At's ionization energy is 9.32 eV. What is the ionization energy of P? It is 10.49 eV.